PBEsol gives the strontium silver arsenide SrAg4As2 in #166 (compare: mixture) a V_0 (PBEsol) of 20.09 A^3/atom and a PBEsol formation energy of -0.328 eV atom⁻¹.
PBEsol gives LaCo2Ga8 in Pbam (compare: mixture) a V_0 (PBEsol) of 15.93 A^3/atom and a PBEsol formation energy of -0.443 eV atom⁻¹.
PBEsol gives full-Heusler YPd2Bi (compare: mixture) a V_0 (PBEsol) of 19.93 A^3/atom and a PBEsol formation energy of -0.759 eV atom⁻¹.
PBEsol predicts that the strontium cobalt silicide SrCoSi3 in #107 (compare: mixture) has a V_0 (PBEsol) of 16.42 A^3/atom and a PBEsol formation energy of -0.505 eV atom⁻¹.
PBEsol predicts that LiSn2 in P4/mmm (compare: mixture) has a V_0 (PBEsol) of 22.44 A^3/atom and a PBEsol formation energy of -0.237 eV atom⁻¹.
PBEsol gives the titanium vanadium carbide TiVC2 in #141 (compare: mixture) a V_0 (PBEsol) of 9.27 A^3/atom and a PBEsol formation energy of -0.717 eV atom⁻¹.
PBEsol gives the iron titanium telluride FeTiTe in #216 (compare: mixture) a V_0 (PBEsol) of 16.32 A^3/atom and a PBEsol formation energy of -0.584 eV atom⁻¹.
PBEsol predicts that the strontium zirconium titanium oxide Sr2ZrTiO6 in #87 (compare: mixture) has a V_0 (PBEsol) of 12.71 A^3/atom and a PBEsol formation energy of -3.302 eV atom⁻¹.
PBEsol gives CuBS2 in I-42d (compare: elements) a V_0 (PBEsol) of 13.76 A^3/atom and a PBEsol formation energy of -0.418 eV atom⁻¹.
PBEsol gives Heusler MgNi2Sn (compare: unasked) a V_0 (PBEsol) of 14.13 A^3/atom and a PBEsol formation energy of -0.292 eV atom⁻¹. In the lab, it shows a volume of 14.17 Å³/atom (diffraction).
PBEsol predicts that intermetallic Li5Ga2 in #166 (compare: mixture) has a V_0 (PBEsol) of 15.31 A^3/atom and a PBEsol formation energy of -0.262 eV atom⁻¹.
PBEsol gives demicheleite-(Cl) (BiSCl) (compare: mixture) a V_0 (PBEsol) of 25.48 A^3/atom and a PBEsol formation energy of -0.703 eV atom⁻¹. When it is measured, the volume is 25.79 Å³/atom (diffraction) and the formation enthalpy is -208 kJ/mol, or -0.717 eV per atom (at 298 K, from decomposition pressures).